Simulation summary

When Al2Co5Ti3 [No. 123] is calculated with PBEsol+DMFT, the Sommerfeld coefficient is 40.14 mJ/(mol K²). When FeCo4Al3 [Im-3m] is calculated with r²SCAN, quasi-harmonic to first order, at constant pressure, with the electrons' part, if any, the constant-pressure heat capacity Cp at 300 K computed with the r2SCAN functional is 177.6 J/(mol K). In experiments on UN (Fm-3m), the cohesive energy is 1286 kJ/mol (heats of formation) and the formation enthalpy is -288.9 kJ/mol (by oxide melt solution calorimetry). In experiments on UN (NaCl type, Fm-3m), the Sommerfeld coefficient is 49 mJ/(mol K²). In experiments on UN (cubic, Fm-3m), the density is 14.3 g/cm³. We ran r2SCAN on uranium nitride (UN) [No. 166] and found that its convex hull distance ΔE_hull is 0.0 meV per atom, its cohesive energy is 6.64 eV atom⁻¹, its density of states at the Fermi level is 0.60 per eV per atom, its Sommerfeld parameter γ from the bare DOS at EF is 2.84 mJ/(mol K²), its density is 14.14 g/cm^3 and its formation energy with SOC is -1.557 eV atom⁻¹. When Sc2PdSi3 [P63/mmc] is calculated with r²SCAN, harmonic, the first phonon band gap edge ratio from r2SCAN (upper/lower, 1 when there is no gap) is 1.12, the zero-point energy (r2SCAN) is 44.2 meV per atom and the vibrational entropy S_vib at 298 K (r2SCAN) is 157.2 J/(mol K). When LiOsO4 [P2/c] is calculated with r2SCAN, the convex hull distance ΔE_hull is 15 meV per atom, the cohesive energy is 4.88 eV atom⁻¹, the density of states at the Fermi level is 0.31 per eV per atom, the Sommerfeld parameter γ from the bare DOS at EF is 4.32 mJ/(mol K²), the density is 6.66 g/cm^3 and the formation energy with SOC is -1.370 eV atom⁻¹. We ran r2SCAN on Ca3Ag3Al [C2/m] and found that its convex hull distance ΔE_hull is 33 meV per atom, its cohesive energy is 2.93 eV atom⁻¹, its density of states at the Fermi level is 0.60 per eV per atom, its Sommerfeld parameter γ from the bare DOS at EF is 9.94 mJ/(mol K²) and its density is 4.41 g/cm^3. We ran PBEsol+DMFT on Al4Co8Sc3Zr [No. 221] and found that its Sommerfeld coefficient is 52.00 mJ/(mol K²). When Hf2Pd3Zn [P4mm] is calculated with r²SCAN, harmonic, the first phonon band gap edge ratio from r2SCAN (upper/lower, 1 when there is no gap) is 1, the zero-point energy (r2SCAN) is 23.2 meV per atom and the vibrational entropy S_vib at 298 K (r2SCAN) is 238.2 J/(mol K).